Computed values

Experiment gives HfSiO4 (I41/amd) a thermal conductivity of 13.3 W/(m K) (polycrystal, 97.6% dense, 303 K, laser flash and hot disk).
Task: estimate the r2SCAN meta-GGA result for zircon-type hafnium silicate (temperature: 300).
Answer: lattice thermal conductivity along c at 300 K by the Boltzmann equation in r2SCAN 22.13 W/(m K) and ratio of the lattice thermal conductivity to the linear expansion at 300 K in r2SCAN 7.24 MW/m